DFT results

C16H11IO (P1) by rVV10 → V/N 10.8 Å³ per atom
C6H12Cl4N2O2Sn (P-1) by r2SCAN+rVV10 → V/N 11.9 Å³ per atom; vs expt.: volume 12.34 Å³/atom (120 K, diffraction)
InYBr6 (C2) by r2SCAN+rVV10 → V/N 32.6 Å³ per atom
ZrCoSiH (P4/nmm) by DFT-r2SCAN → V/N 11.5 Å³ per atom
TiNiCu4Al2 (Pmmm) by DFT-PBEsol → V/N 12.6 Å³ per atom
GaZnMg3 (P1) by DFT-r2SCAN → V/N 19.3 Å³ per atom
GdOH (R-3m) by GAM → V/N 14.0 Å³ per atom
WV3Ta2 (R-3m), biaxially strained by +1% in the (11-20) plane by PET-OMAD-S (machine-learned potential) → V/N 15.3 Å³ per atom
ordered Ba0.5Sr0.5In (P4/mmm) by DFT (LDA) → V/N 33.2 Å³ per atom
AgAl2O2(AsO4) (C2/c) by DFT-r2SCAN → V/N 12.6 Å³ per atom
TiPbOF4 (Pbcm) by r2SCAN+rVV10 → V/N 13.1 Å³ per atom
CuZr2AsP (P3m1) by DFT-r2SCAN → V/N 17.3 Å³ per atom
ordered Sr1.5Ca0.5Pd (C2/m) by r2SCAN+rVV10 → V/N 34.9 Å³ per atom
PuSc2Rb3S6 (C2/m) by r2SCAN+rVV10 → V/N 25.4 Å³ per atom
CoNi2Be3 (Cmmm) by DFT-r2SCAN → V/N 8.6 Å³ per atom
Zr2N2Se (P63/mmc), biaxially strained by -0.5% in the (0001) plane by DFT-r2SCAN → V/N 15.2 Å³ per atom
Hf2Sc3B4N3 (P63mc) by DFT-r2SCAN → V/N 10.7 Å³ per atom
SnBi2PtO6 (R3) by DFT-r2SCAN → V/N 14.1 Å³ per atom
Cd2Sr2SbAsF2 (R3m) by r2SCAN+rVV10 → V/N 23.6 Å³ per atom
RhNaTeO6 (P-31c) by DFT-r2SCAN → V/N 13.0 Å³ per atom
Ni3Rb2S4 (P63/mmc) by DFT-r2SCAN → V/N 23.3 Å³ per atom
AgPt3 (R-3m) by DFT-r2SCAN → V/N 15.7 Å³ per atom; vs expt.: AgPt3 (Pm-3m): volume 14.83 Å³/atom (diffraction)
alpha-IrLi2O3 by DFT-PBEsol → V/N 8.9 Å³ per atom
GaRhZr (P-6m2) by OFR2 → V/N 16.5 Å³ per atom